Computed values

## Nb2AuAl3 [P63/mmc]
r2SCAN meta-GGA results
real permittivity ε′ at 633 nm: 9.0
imaginary part of the relative permittivity at 633 nm: 24

## monoclinic Sr₂CrSbO₆ [C2/m]
DFT (PBEsol) results
lattice constant a: 9.606 Å
cell parameter along the b axis: 5.539 Å
unit-cell edge length c: 5.602 Å
mass density: 6.098 g/cc
average distance from each atom to its closest neighbor: 2.082 Å
β (conventional cell): 125.6 degrees
expt.: b = 5.578 Å (295 K, X-ray and neutron powder diffraction, on the paper's own axes)

## Hf2ZrIrN [Cmcm]
r2SCAN meta-GGA results
5d-projected electron count per Hf site in the occupied bands: 2.8
occupied Hf 5d band centre relative to E_F: -2.76 eV
4d-projected electron count per Zr site in the occupied bands: 2.9
occupied Zr 4d band centre relative to E_F: -2.48 eV
5d-projected electron count per Ir site in the occupied bands: 7.9
occupied Ir 5d band centre relative to E_F: -3.36 eV

## hexagonal V₄GePN₂ [P6̄m2]
r2SCAN meta-GGA results
bulk elastic modulus: 157 GPa

## tetragonal Ca₃SnTe₄ [P4/mmm], holes
HSE06 + SOC results
maximum S²σ/τ at 300 K: 9.1 ×10¹⁰ W/(m K² s)

## Cs2CdI2Cl2 [I4/mmm]
r2SCAN+rVV10 results
computed E_gap: 2.82 eV

## Li2TlCl5 [I4mm]
PET-OMAD-S (machine-learned potential) results
lowest zone-center optical phonon frequency (negative if imaginary): -31.24 cm⁻¹

## orthorhombic LaZn₄(001) surface [Cmcm], terminated by half a layer of Zn, with LaZn₂ beneath
r2SCAN meta-GGA results
direction-averaged surface stress (tensile positive): 1.1 N/m

## orthorhombic PdPt [Pmmn]
r2SCAN meta-GGA results
bandgap calculated with spin–orbit coupling (SOC): 0.00 eV

## monoclinic Zr₃InN [C2/m]
r2SCAN meta-GGA results
bare conduction-electron plasma energy E_p: 2.06 eV
lowest unscreened intraband plasma energy over electric-field directions: 1.83 eV
lowest plasmon energy ħω_pl: 14.27 eV
solar-weighted absorptance of an optically thick sample: 45 %
visible light transmittance of a 10 nm film: 23 %
hyperbolic bandwidth: 0.00 eV

## orthorhombic Cs₂CdI₃Cl [Immm]
r2SCAN+rVV10 results
5p-projected electron count per Cs site in the occupied bands: 6.0
barycentre of the filled part of the Cs 5p band referenced to the valence band edge E_v: -6.96 eV
4d-projected electron count per Cd site in the occupied bands: 10
barycentre of the filled part of the Cd 4d band referenced to the valence band edge E_v: -7.47 eV
5p-projected electron count per I site in the occupied bands: 5.7
barycentre of the filled part of the I 5p band referenced to the valence band edge E_v: -0.80 eV

## monoclinic Sr₂Cu₂S₃ [C2/m]
r2SCAN shifted to the HSE06 gap results
refractive index n at 18° from [100] (λ = 589 nm): 2.60
n (E ∥ b, λ = 589 nm): 2.70
principal index of refraction at λ = 589 nm with vibration direction 13° from c: 2.72

## orthorhombic YCoSn [Pnma], Al atom occupying a Co lattice site, 1 in 8
DFT (PBEsol) results
DOS near E_F (about ±0.4 eV): 0.819 states/eV per atom

## orthorhombic LaY₂Fe₄Rh₂GeSi₅ [Cmcm]
r2SCAN meta-GGA results
maximum atomic magnetic moment μ_max: 2.71 μB
saturation magnetization: 0.49 T
abs((N_↑ − N_↓)/(N_↑ + N_↓)) at E_F: 25 %
energy by which FM order is favored over the best competing order: 5.3 meV per magnetic atom

## amorphous Ta₀.₅₅La₀.₂₅Ti₀.₂O₂.₁₅
r2SCAN meta-GGA results
remark: a learned potential made the glass
zero-frequency dielectric constant: 20.215

## BaTa2O6 [Pbam], holes
r2SCAN + SOC results
thermoelectric power at 300 K and a carrier density of 1e+18 cm⁻³: 652 μV K⁻¹
thermoelectric power at 300 K and a carrier density of 1e+19 cm⁻³: 455 μV K⁻¹
thermoelectric power at 300 K and a carrier density of 1e+20 cm⁻³: 267 μV K⁻¹
thermoelectric power at 300 K and a carrier density of 1e+21 cm⁻³: 111 μV K⁻¹